Simulation summary

Formula	Space group	Case	Functional	Remark	Result	measured
B3N2P	I-4m2	-	PBE	-	lowest q = 0 optical phonon frequency ν_opt (minus sign if imaginary) 354.3 cm^-1	-
HfTiN	Pmn21	-	PET-OMat-S (machine-learned potential)	-	lowest q = 0 optical phonon frequency ν_opt (minus sign if imaginary) 70.33 cm^-1	-
hcp Y	P63/mmc	-	r²SCAN	-	lowest q = 0 optical phonon frequency ν_opt (minus sign if imaginary) 87.33 cm^-1; ρab (phonon-limited, 300 K) 89.55 μΩ cm; c-axis resistivity due to electron-phonon scattering at 300 K 36.39 μΩ cm; EPC constant λ 0.710; electron mean free path at 300 K 1.990 nm	resistivity = 72.5 μΩ cm (single crystal, in the basal plane, 298 K), resistivity = 35 μΩ cm (α, hcp, along c, 298 K), electron–phonon coupling constant = 0.3 (α)
zinc-blende SiGe	F-43m	-1.6% biaxial strain in the (001) plane	PET-OMat-S (machine-learned potential)	-	lowest q = 0 optical phonon frequency ν_opt (minus sign if imaginary) 406.7 cm^-1; lattice thermal conductivity at 300 K, averaged over x, y and z 118.3 W/(m K); phonon thermal conductivity κph in the plane normal to c at 300 K 116.0 W/(m K); c-axis lattice thermal conductivity at 300 K 123.0 W/(m K); average κL at 300 K (isotopically pure) 162.8 W/(m K)	-
magnesite (MgCO3)	-	-	PBEsol	-	lowest q = 0 optical phonon frequency ν_opt (minus sign if imaginary) 213.4 cm^-1; lattice thermal conductivity at 300 K, averaged over x, y and z 16.19 W/(m K); phonon thermal conductivity κph in the plane normal to c at 300 K 16.28 W/(m K); c-axis lattice thermal conductivity at 300 K 16.01 W/(m K); average κL at 300 K (isotopically pure) 16.55 W/(m K)	thermal conductivity = 5.83 W/(m K) (magnesite, polycrystal, 298 K, average over crystal orientations), thermal conductivity = 5.83 W/(m K) (magnesite, polycrystal, 298 K)
B2NP	P3m1	-	PET-OMAD-S (machine-learned potential)	-	lowest q = 0 optical phonon frequency ν_opt (minus sign if imaginary) 265.2 cm^-1	-
CdPb2Te3	P-3m1	-	PET-OMat-S (machine-learned potential)	-	lowest q = 0 optical phonon frequency ν_opt (minus sign if imaginary) 16.14 cm^-1	-
NbTiMo2	Fm-3m	-	PBEsol	-	lowest q = 0 optical phonon frequency ν_opt (minus sign if imaginary) 179.7 cm^-1; EPC constant λ 0.647; electron mean free path at 300 K 5.228 nm	-
MoReS4	-	sheet, +1.6% biaxial strain in its plane	r²SCAN	-	lowest q = 0 optical phonon frequency ν_opt (minus sign if imaginary) 138.7 cm^-1	-
HgCdMgS3	P3m1	-	PET-OMAD-S (machine-learned potential)	-	lowest q = 0 optical phonon frequency ν_opt (minus sign if imaginary) 27.97 cm^-1	-
NbP	P-6m2	-	SevenNet-l3i5 (machine-learned potential)	-	lowest q = 0 optical phonon frequency ν_opt (minus sign if imaginary) 321.0 cm^-1	-
rock-salt LaS	Fm-3m	-0.8% biaxial strain in the (001) plane	PET-OMat-S (machine-learned potential)	-	lowest q = 0 optical phonon frequency ν_opt (minus sign if imaginary) 247.9 cm^-1	-
HfTiCN	P4/mmm	-	r²SCAN	-	lowest q = 0 optical phonon frequency ν_opt (minus sign if imaginary) 224.4 cm^-1; ρab (phonon-limited, 300 K) 15.81 μΩ cm; c-axis resistivity due to electron-phonon scattering at 300 K 16.32 μΩ cm; EPC constant λ 0.522; electron mean free path at 300 K 6.875 nm	-
AlTi	P-3m1	-	EAM (force field)	doubtful: it relaxed to a cell whose proportions differ from the given one's by over 8%	lowest q = 0 optical phonon frequency ν_opt (minus sign if imaginary) 58.47 cm^-1	-
NbSiC2	P-4m2	-	SevenNet-0 (machine-learned potential)	-	lowest q = 0 optical phonon frequency ν_opt (minus sign if imaginary) 197.5 cm^-1	-
Cu2CoTi	P4mm	-	PBEsol	-	lowest q = 0 optical phonon frequency ν_opt (minus sign if imaginary) 156.3 cm^-1	-
MoTiN2	P-6m2	-	MACE-MPA-0 (machine-learned potential)	-	lowest q = 0 optical phonon frequency ν_opt (minus sign if imaginary) 73.41 cm^-1	-
AlYNAs	P3m1	-	PBEsol	-	lowest q = 0 optical phonon frequency ν_opt (minus sign if imaginary) 113.7 cm^-1	-
vacancy-ordered double perovskite PbCs2Cl6	Fm-3m	-	PBEsol	-	lowest q = 0 optical phonon frequency ν_opt (minus sign if imaginary) 44.57 cm^-1	-
NiAs-type SnPt	P6_3/mmc	-	PBEsol	-	lowest q = 0 optical phonon frequency ν_opt (minus sign if imaginary) 76.83 cm^-1; ρab (phonon-limited, 300 K) 6.172 μΩ cm; c-axis resistivity due to electron-phonon scattering at 300 K 14.19 μΩ cm; EPC constant λ 0.349; electron mean free path at 300 K 14.16 nm	-
antifluorite SnMg2	-	-	PBEsol	-	lowest q = 0 optical phonon frequency ν_opt (minus sign if imaginary) 190.5 cm^-1	-
B2 AlCo	Pm-3m	+0.75% uniaxial strain along [110]	PBE	-	lowest q = 0 optical phonon frequency ν_opt (minus sign if imaginary) 323.4 cm^-1	-
half-Heusler NiYSb	-	-	PBEsol	-	lowest q = 0 optical phonon frequency ν_opt (minus sign if imaginary) 173.0 cm^-1; lattice thermal conductivity at 300 K, averaged over x, y and z 9.616 W/(m K); average κL at 300 K (isotopically pure) 9.877 W/(m K)	thermal conductivity = 2.3 W/(m K) (300 K, lattice part)
Al3CuAg	P3m1	-	r²SCAN	-	lowest q = 0 optical phonon frequency ν_opt (minus sign if imaginary) 95.81 cm^-1	-
AlMo2Ti	P4/mmm	-	PET-OMAD-S (machine-learned potential)	-	lowest q = 0 optical phonon frequency ν_opt (minus sign if imaginary) 152.2 cm^-1	-
NbAlC2	P-6m2	-	PET-OMAD-S (machine-learned potential)	-	lowest q = 0 optical phonon frequency ν_opt (minus sign if imaginary) 201.8 cm^-1	-
WMoSi4	Cmmm	-	PBEsol	-	lowest q = 0 optical phonon frequency ν_opt (minus sign if imaginary) 176.2 cm^-1; EPC constant λ 0.090; electron mean free path at 300 K 39.59 nm	-
MoTaC2	P-3m1	on the lattice of TaNbC2	PET-OMAD-S (machine-learned potential)	-	lowest q = 0 optical phonon frequency ν_opt (minus sign if imaginary) 132.3 cm^-1	-
Ru	-	-	PBE	-	lowest q = 0 optical phonon frequency ν_opt (minus sign if imaginary) 189.2 cm^-1	-
TiTaW2	P4mm	-	EAM (force field)	-	lowest q = 0 optical phonon frequency ν_opt (minus sign if imaginary) 117.4 cm^-1	-
TaBGe2	P3m1	-	r²SCAN	-	lowest q = 0 optical phonon frequency ν_opt (minus sign if imaginary) 116.0 cm^-1	-
rutile GeO2	P4_2/mnm	+0.8% uniaxial strain along [100]	WC	-	lowest q = 0 optical phonon frequency ν_opt (minus sign if imaginary) 111.6 cm^-1	-